Simulation summary

- PdCoO2(01-12)/CaO(100) interface, coincidence cell 2: r²SCAN+rVV10 (remark: this method failed a lab check: work of separation) work of separation per unit area 0.709 J m⁻²
- triclinic Cu1 Dy1 O8 W2 (P-1, No. 2): r²SCAN with spin–orbit coupling (remark: The undoped crystal's own electrons and holes change the coefficient by 10 μV/K or more up to 10¹⁸ per cm³ at 900 K, and the second set's often at heavier doping and lower temperature too. Those values hang on the gap, and on giving electrons and holes the same relaxation time. r2SCAN usually makes a gap too narrow. In the DFT code and without spin-orbit coupling, HSE06 gives these bands a gap of 2.37 eV) ratio of electrical conductivity to relaxation time along the highest-conductivity axis at 600 K without doping 5.6e-05 ×10¹⁸ per Ω m s, ratio of electrical conductivity to relaxation time along the highest-conductivity axis at 900 K without doping 0.0056 ×10¹⁸ per Ω m s, intrinsic conductivity per relaxation time σ/τ at 600 K along the second most conductive axis 3.4e-05 ×10¹⁸ per Ω m s, intrinsic conductivity per relaxation time σ/τ at 900 K along the second most conductive axis 0.0033 ×10¹⁸ per Ω m s, smallest eigenvalue of the σ/τ tensor at zero doping and 600 K 2e-05 ×10¹⁸ per Ω m s, smallest eigenvalue of the σ/τ tensor at zero doping and 900 K 0.0021 ×10¹⁸ per Ω m s
- tetragonal Bi1 Co2 In1 Nb2 (I-42d, No. 122): r²SCAN+rVV10 formation energy -0.1 eV/atom
- orthorhombic Bi1 Ca4 F1 Pb1 (Cmcm, No. 63): r²SCAN+rVV10 occupation n_6s per Pb atom 1.7, Pb 6s-band center vs. VBM (occupied states) -8.05 eV, occupation n_6p per Pb atom 4.6, Pb 6p-band center vs. VBM (occupied states) -1.09 eV, occupation n_6s per Bi atom 1.8, Bi 6s-band center vs. VBM (occupied states) -10.71 eV
- amorphous 81.7SiO2-18.3Al2O3 (mol%): r2SCAN (remark: a learned potential made the glass) formation energy per atom (ΔEf) -2.948 eV/atom
- V2O5 (Cc), Cl on O's site, site 4a at 0.52 0.16 0.02, in the growth that favours it most: r²SCAN with HSE06 band edges formation energy for EF in the middle of the band gap 0.47 eV
- tetragonal F4 Hg1 Pb1 (I4/mcm, No. 140): r²SCAN shifted to the HSE06 gap long-wavelength refractive index 1.81, ε∞ 3.27, n at 589 nm 1.85, zero-frequency electronic birefringence Δn(0) 0.021, optical birefringence at 589 nm 0.029, Abbe number Vd 27
- cubic CdS(110)/orthorhombic perovskite BaTiO3(010) interface: r²SCAN+rVV10 work of separation per unit area 1.17 J m⁻², shortest interfacial contact distance 2.55 Å, dipole potential step across the interface 1.03 eV
- cubic In7 Pd3 (Im-3m, No. 229), Sb atom occupying a Pd lattice site (SbPd), sublattice concentration 1/12: HSE06 (remark: doubtful) substitution energy 2.9 eV
- monoclinic H9 N1 O13 Y4 (P2_1, No. 4): r2SCAN energy above the hull (EAH) 0.0 meV atom⁻¹, atomisation energy per atom 5.01 eV/atom, mass density 3.57 g/cm^3
- monoclinic Ce1 Cl6 Pt1 (C2/m, No. 12): r²SCAN+rVV10 energy above the hull (EAH) 122 meV atom⁻¹, atomisation energy per atom 3.87 eV/atom, mass density 4.18 g/cm^3, formation energy with SOC -1.576 eV/atom
- monoclinic Lu2 O5 Si1 (P2_1/c, No. 14): HSE06 computed smallest valence-to-conduction band separation at the same k-point 6.66 eV, computed band gap in the presence of spin-orbit coupling 6.34 eV; vs observed: Lu2 O5 Si1 (C2/c): optical gap = 6.6 eV (8 K)
- monoclinic ordered K1.5Na0.5ZrTe3 (C2/m, No. 12): HSE06 computed smallest valence-to-conduction band separation at the same k-point 1.78 eV, computed band gap in the presence of spin-orbit coupling 1.22 eV, computed direct gap Eg,dir with spin-orbit coupling included 1.50 eV
- monoclinic C6H6Cl2FeN2S2 (C2/c, No. 15), (201) surface plane, H-terminated, with H, C, C (out of CCl), Cl (out of CCl), H, S, N and FeC2 beneath, from the bulk band edges: r²SCAN+rVV10 conduction band minimum below the vacuum level 2.6 eV
- Ba2TmCu3O6 (P4/mmm): r2SCAN bulk/shear modulus ratio 2.20, compressional wave velocity 4.96 km s⁻¹, vt 2.64 km s⁻¹, average speed of sound 2.95 km s⁻¹, ΘD 360 K, minimal lattice thermal conductivity (k_min) 0.96 W/(m K)
- Li2Ba2ZrS5 (C2/m), (010) surface, 4.0 Å film: mTASK surface ionization potential 5.5 eV
- tetragonal Ca2 Cu1 Ga4 Ni3 (P-4m2, No. 115): r2SCAN ε2 at 0.5 eV excluding the intraband (Drude) term 103, ε2 at 0.75 eV excluding the intraband (Drude) term 63, ε2 at 1 eV excluding the intraband (Drude) term 35, ε2 at 1.25 eV excluding the intraband (Drude) term 22, ε2 at 1.5 eV excluding the intraband (Drude) term 16, ε2 at 2 eV excluding the intraband (Drude) term 14
- orthorhombic Ag1 Ga1 Te3 Zn1 (C222_1, No. 20), temperature: 300: Boltzmann equation in the hybrid HSE06 directionally averaged HSE06 κL at 300 K 3.09 W/(m K), κL along the lowest-κ direction at 300 K (HSE06, BTE) 2.75 W/(m K), κph anisotropy ratio (max/min, 300 K, HSE06-BTE) 1.21, HSE06-BTE average phonon linewidth normalized by frequency at 300 K 1.79 %, κC/(κP + κC) at 300 K (phonon BTE, HSE06) 3.63 %
- SrPt5 (P6/mmm): r²SCAN-L N(E) within ~0.2 eV of EF 0.636 states/eV per atom
- triclinic C42H30N2O2 (P-1, No. 2): HSE06 computed smallest valence-to-conduction band separation at the same k-point 2.78 eV, computed band gap in the presence of spin-orbit coupling 2.65 eV
- CuAgAl2 (P4/mmm): r2SCAN interband ε2 averaged over 800–2500 nm 56
- tetragonal Co3 Ga4 V1 (P4/mmm, No. 123): PBEsol+SOC computed energy band gap 0.0 eV
- CsBa(CO3)F (P-6m2): r2SCAN K0 41 GPa
- rhombohedral Al4 Cu1 Ge2 Sc1 (R-3m, No. 166), [0001]–[11-20] shear strain: +3.6%: r²SCAN+SOC N(E) within ~0.2 eV of EF 0.180 states/eV per atom
- Sr2LaTaN4 (Pmn21): r2SCAN position of the strongest Raman peak 388 cm^-1, percent of the area under the Raman spectrum due to the strongest band 17, scattering efficiency of the strongest Raman-active phonon 250 ×10⁻⁹ per cm per sr, Raman efficiency summed over all modes 1500 ×10⁻⁹ per cm per sr, orientationally averaged clamped-ion permittivity 5.32
- tetragonal Ga1 Ti3 Zn2 (P4/mmm, No. 123), +1.5% (001) biaxial strain, out-of-plane dimension fixed: AM05 N(E) within ~0.2 eV of EF 0.977 states/eV per atom, strain energy per atom 5.111 meV atom⁻¹, mean biaxial stress (tension positive) 3.641 GPa
- monoclinic Al2 Ca2 Fe1 O13 Si3 (P2_1/m, No. 11): r²SCAN+U shifted to the HSE06 gap computed absorption threshold measured from the band-gap energy 0.03 eV, direct absorption edge (α = 10 μm⁻¹) 2.64 eV, direct optical absorption coefficient α at λ = 589 nm 0.32 per μm, ideal PCE at 0.5 μm absorber thickness (direct transitions only) 16.4 %
- spinel ZnGa2O4 (Fd-3m), interstitial O: r²SCAN with HSE06 band edges zero-phonon line (ZPL) for electron capture at q = +1 3.05 eV, relaxation energy E_rel (electron capture, initial charge +1) 1.16 eV, ⟨ħω⟩ (e⁻ capture, initial q = +1) 86 meV, Huang–Rhys factor (lower bound) for electron capture in the +1 charge state 13.4, classical nonradiative multiphonon (NMP) barrier for electron capture in charge state +1 0.77 eV, emission peak energy for radiative electron capture in charge state +1 1.89 eV
- monoclinic Ba2 S3 Tl2 (C2/m, No. 12): HSE06 computed smallest valence-to-conduction band separation at the same k-point 2.13 eV, computed band gap in the presence of spin-orbit coupling 1.79 eV, computed direct gap Eg,dir with spin-orbit coupling included 1.97 eV
- K2Li2PuS4 (C2/m): r2SCAN energy above the hull (EAH) 3 meV atom⁻¹, atomisation energy per atom 3.87 eV/atom, mass density 3.69 g/cm^3, formation energy with SOC -1.672 eV/atom
- PdAuSn6Sb2, (100) film, about 12 Å thick (on the ordered crystal's own axes), with Pb for the outermost Sn: PBEsol N(E) within ~0.2 eV of EF 0.384 states/eV per atom
- cubic Co7 Ge6 Ti4 (Im-3m, No. 229): r²SCAN with spin–orbit coupling magnetocrystalline anisotropy K 0.00 MJ/m³, magnetocrystalline anisotropy (MCA) 0.00 meV per magnetic atom, spin magnetization 0.05 T